Computed values

| Crystal | Symmetry | Case | expt. | Theory | Remark | Result |
|---|---|---|---|---|---|---|
| Ru<sub>2</sub>ZnSn | Fm-3m | - | - | DFT (r2SCAN) | - | elastic shear modulus 88.3 GPa; Young's modulus 231 GPa; transverse contraction ratio 0.31; mass per unit volume 10.8 g/cm^3; modulus of hydrostatic compression 203 GPa; universal elastic anisotropy index 0.44 |
| RbUO<sub>3</sub>Cl | P2<sub>1</sub>/m | - | volume 20.88 Å³/atom (296 K, diffraction) | DFT (PBEsol) | - | volume per atom 21 Å3/atom |
| cubic Ge(110) deposited on tetragonal CuInS<sub>2</sub>(110) | - | - | - | r²SCAN+rVV10 | not checked against measurements | E<sub>v</sub>(Ge) - E<sub>v</sub>(CuInS<sub>2</sub>) 0.63 eV; E<sub>c</sub>(Ge) - E<sub>c</sub>(CuInS<sub>2</sub>) 0.65 eV |
| BaEr2NiO5 | Immm | at 300 K | - | r²SCAN+U | - | Λ<sub>median</sub> of heat-carrying phonons 11 nm; median group velocity v<sub>g</sub> of the heat carriers 2.7 km/s; median heat-carrier lifetime 4.5 ps |
| Pb<sub>2</sub>Cd<sub>3</sub>SnS<sub>6</sub> | P3m1 | on the lattice of Pb2Cd3SnSe6 | - | M11 | doubtful: a control may not isolate what it is meant to, or may not be quite as described | calculated band gap 5.4 eV |
| In0.1875Ga0.8125As0.6875P0.3125/AlAs on GaAs(001) | - | - | - | HSE06 + SOC | - | E<sub>c</sub>(AlAs) - E<sub>c</sub>(In<sub>0.1875</sub>Ga<sub>0.8125</sub>As<sub>0.6875</sub>P<sub>0.3125</sub>) 0.102 eV; E<sub>v</sub>(In<sub>0.1875</sub>Ga<sub>0.8125</sub>As<sub>0.6875</sub>P<sub>0.3125</sub>) - E<sub>v</sub>(AlAs) 0.483 eV; calculated bandgap of In<sub>0.1875</sub>Ga<sub>0.8125</sub>As<sub>0.6875</sub>P<sub>0.3125</sub> 1.386 eV; calculated bandgap of AlAs 1.971 eV |
| Nb<sub>0.55</sub>Ga<sub>0.45</sub>O<sub>2.05</sub> glass | - | - | - | r²SCAN+rVV10 | a learned potential made the glass; this method failed its lab check; its conductivities tend to be low | k<sub>AF</sub> (T = 100 K) 0.371 W/mK; k<sub>AF</sub> (T = 150 K) 0.493 W/mK; k<sub>AF</sub> (T = 200 K) 0.578 W/mK; k<sub>AF</sub> (T = 250 K) 0.640 W/mK; k<sub>AF</sub> (T = 400 K) 0.749 W/mK; k<sub>AF</sub> (T = 500 K) 0.785 W/mK |
| Zr<sub>3</sub>Pd<sub>2</sub>Zn<sub>9</sub> | Immm | - | - | DFT (r2SCAN) | - | unscreened intraband plasma energy 3.03 eV; lowest principal unscreened plasma frequency 2.57 eV; energy of the lowest plasmon mode 13.94 eV; −Re(ε)/Im(ε) at a wavelength of 633 nm 0.28; solar-weighted absorptance of an optically thick sample 39 %; luminous transmittance T<sub>lum</sub> for a 10 nm thin film 27 % |
| C<sub>12</sub>H<sub>6</sub>KN<sub>4</sub>O<sub>2</sub>S | P2<sub>1</sub>/m | - | - | r²SCAN+rVV10 and HSE06 | has imaginary modes | static ε<sub>r</sub> 4 |
| Cd4SSe3 | I-42m | - | - | DFT (PBEsol) | without LO-TO splitting | highest optical phonon frequency at Γ 263 cm-1 |
| C16H17ClO | P-1 | - | - | r²SCAN+rVV10 | - | shortest C–H bond length 1.08 Å; shortest C–O bond length 1.22 Å; nearest-neighbour C–C distance 1.34 Å; shortest C–Cl bond length 1.74 Å |
| Mn<sub>2</sub>VO<sub>3</sub>(PO<sub>4</sub>) | Cm | - | - | r²SCAN+U | - | conduction-band effective mass 4.70 m₀ |
| (11-1)-oriented Li<sub>2</sub>In<sub>2</sub>SiS<sub>6</sub> surface | Cc | - | - | r²SCAN+rVV10 | may be polar | surface energy per unit area 0.6 J m⁻² |
| NbV2W2 | R-3m | - | - | DFT (r2SCAN) | - | colour parameter L* 81; CIELAB a* (+ red, − green) 0.00; b* value 3; CIELAB chroma C* 3 |
| GdCdSn<sub>2</sub> | P4/mmm | - | - | DFT (r2SCAN) | - | interband imaginary permittivity ε″ at 0.5 eV 144; interband imaginary permittivity ε″ at 0.75 eV 77; interband imaginary permittivity ε″ at 1 eV 41; interband imaginary permittivity ε″ at 1.25 eV 26; interband imaginary permittivity ε″ at 1.5 eV 19; interband imaginary permittivity ε″ at 2 eV 17 |
| CdZn2Te3 | Cc | (010) surface | - | r²SCAN+rVV10 | - | surface ionization potential (IP) 5.4 eV |
| CsCd<sub>4</sub>As<sub>3</sub> | P4/mmm | - | - | r²SCAN+rVV10 | - | specific heat at constant volume at 298 K 0.241 kJ/(kg K) |
| cubic CuI(110)/tetragonal InGaAs<sub>2</sub>(100) [zincblende (110)] junction, lattice match 3 | - | - | - | r²SCAN+rVV10 | - | ideal work of adhesion 0.41 J m⁻²; closest approach of atoms across the junction 2.28 Å; dipole at the interface 0.50 eV |
| A-site-ordered perovskite CaCu<sub>3</sub>Mn<sub>4</sub>O<sub>12</sub> | - | - | Curie temperature 355 K (A-site-ordered perovskite) | DFT (r2SCAN) | - | Curie temperature 206 K; T<sub>MF</sub> 296 K; Weiss constant θ -263 K; magnon bandwidth 264 meV |
| silver(I) dichromate (Ag<sub>2</sub>Cr<sub>2</sub>O<sub>7</sub>) | P-1 | (100) surface plane, terminated by O over O and O, from the bulk band edges | - | hybrid DFT (HSE06) | - | CBM depth below vacuum 5.3 eV |
| SnB<sub>2</sub>O<sub>3</sub>F<sub>2</sub> | P31m | - | - | r²SCAN+rVV10 | without LO-TO splitting | highest optical phonon frequency at Γ 1021 cm-1 |
| HfNb2P | Cmcm | at 20 GPa | - | DFT (r2SCAN) | - | average DOS within approximately ±0.2 eV of the Fermi level 0.416 states/eV per atom |
| wurtzite-stannite Cu<sub>2</sub>HgSiS<sub>4</sub> | - | antisite Cu on the Si sublattice, in the growth that favours it most | - | r²SCAN with HSE06 band edges | - | defect formation energy at the valence band maximum (q = -3) 5.20 eV |
| YbRu2O6 | P-31m | - | - | hybrid DFT (HSE06) | - | calculated band gap 1.0 eV |
| CoNi<sub>2</sub>Sn<sub>4</sub> | C2/m | - | - | DFT (r2SCAN) | - | interband imaginary permittivity ε″ at 3 eV 19; interband imaginary permittivity ε″ at 5 eV 9.9 |
| NaScTe<sub>2</sub> | R-3m | - | - | r²SCAN+rVV10 | - | shortest Sc–Te bond length 2.94 Å; shortest Na–Te bond length 3.18 Å |
| cubic scandium nitride | - | neutral N vacancy, 32-atom cell, Sc-rich | - | LAK | doubtful: it includes the strain energy of another functional's geometry | defect formation energy -0.2 eV |
| YSc<sub>3</sub>O<sub>6</sub> | P2<sub>1</sub>/m | n-type carriers | - | HSE06 + SOC | - | 600 K Seebeck coefficient when doped to 1e+18 carriers per cubic centimeter -581 μV/K; 600 K Seebeck coefficient when doped to 1e+19 carriers per cubic centimeter -384 μV/K; 600 K Seebeck coefficient when doped to 1e+20 carriers per cubic centimeter -194 μV/K; 600 K Seebeck coefficient when doped to 1e+21 carriers per cubic centimeter -44 μV/K |
| Y<sub>5</sub>O<sub>4</sub>F<sub>7</sub> | C2 | - | - | DFT (r2SCAN) | - | DOS effective mass m<sub>d</sub>* of the conduction band 1.4 m₀; effective density of states for electrons at T = 300 K 4.4e+19 per cm³; energy separation to the next conduction band 0.01 eV; effective mass of a hole (m*<sub>h</sub>) 2.1 m₀; valence-band density-of-states effective mass 4.4 m₀; valence band effective density of states N<sub>v</sub> at 300 K 2.3e+20 per cm³ |
| Au<sub>2</sub>In | Cmc2<sub>1</sub> | - | - | DFT (r2SCAN) | - | volume per atom 20 Å3/atom |
| Y2Rh2In | Immm | - | - | DFT (r2SCAN) | - | volume per atom 21 Å3/atom |
| rock-salt SrTe | Fm-3m | - | - | derived from diffusion Monte Carlo on cohesion (with LDA's fixed nodes) and from the RPA on formation and cohesion (on r²SCAN's orbitals) | - | RPA underbinding in the cohesive energy 0.21 eV per atom |